Simulation summary

triclinic Ca3Fe4Mo6O24 [P-1, no. 2]
functional: r2SCAN+U
cell volume per atom: 14.8 A^3/atom

orthorhombic AgZnAl14 [Amm2, no. 38]
functional: r2SCAN meta-GGA
cell volume per atom: 16.0 A^3/atom

NH4Mg(HSO4)(SO4)·2H2O [P-1]
functional: r2SCAN+rVV10
cell volume per atom: 9.0 A^3/atom

Ga5P4As [I-4m2]
functional: GFN1-xTB (tight binding)
cell volume per atom: 22.8 A^3/atom

L10 AuCu [P4/mmm, no. 123], +1% uniaxial strain along [110]
functional: TPSS
cell volume per atom: 14.5 A^3/atom
lab value: unstrained AuCu (P4/mmm): volume 14.39 Å³/atom (diffraction)

monoclinic CsTaCl6 [C2/m, no. 12]
functional: vdW-DF-C09
remark: doubtful: it relaxed to a cell whose proportions differ from the given one's by over 8%
cell volume per atom: 28.4 A^3/atom

Ba3Lu2O5Te [P4/mmm]
functional: r2SCAN meta-GGA
cell volume per atom: 20.4 A^3/atom

IrO2 [P42/mnm]
functional: r2SCAN meta-GGA
cell volume per atom: 10.6 A^3/atom
lab value: volume 10.68 Å³/atom (diffraction)

tetragonal FeNiAu2 [P4mm, no. 99]
functional: r2SCAN meta-GGA
cell volume per atom: 14.6 A^3/atom

Ir2Si3 [P-3m1]
functional: PET-OMat-S (machine-learned potential)
cell volume per atom: 14.8 A^3/atom

orthorhombic Mg5Au [Cmmm, no. 65]
functional: r2SCAN meta-GGA
cell volume per atom: 20.1 A^3/atom

hexagonal YbCuSi [P63/mmc, no. 194]
functional: r2SCAN meta-GGA
cell volume per atom: 18.6 A^3/atom
lab value: volume 17.60 Å³/atom (diffraction)